| compound | space group | system | functional | volume per atom [Å3/atom] | measured |
|---|---|---|---|---|---|
| Ta2Pd3S8 | Pbam | - | DFT (r2SCAN) | 20.9 | - |
| AgAsBr4 | C2/c | - | r2SCAN+rVV10 | 28.0 | - |
| tricopper nitride | Pm-3m | +0.75% biaxial strain in the (001) plane | PBEsol+U | 13.3 | unstrained Cu3N (Pm-3m): volume 13.87 Å³/atom (diffraction) |
| Y6Au2Se3S | C2/m | - | DFT (r2SCAN) | 24.3 | - |
| 1T-chromium ditelluride | - | - | vdW-DF-cx | 24.7 | - |
| cubic manganese hexafluorozirconate | - | -0.5% biaxial strain in the (001) plane | r2SCAN+rVV10 | 17.2 | - |
| Mg4MnCd3S4Te4 | Cm | - | DFT (r2SCAN) | 28.4 | - |
| Cu2Mo2S5 | P-1 | - | r2SCAN+rVV10 | 17.0 | - |
| AgAl2P5 | I-42m | - | HSE06+D3 | 19.1 | - |
| Cu2GaAlOSe3 | P1 | - | r2SCAN+D3(BJ)-ATM | 18.3 | - |
| Ba2MgZn3In4 | P-4m2 | - | DFT (r2SCAN) | 26.4 | - |
| corundum-type divanadium trioxide | - | - | SCAN | 10.0 | volume 9.86 Å³/atom (diffraction) |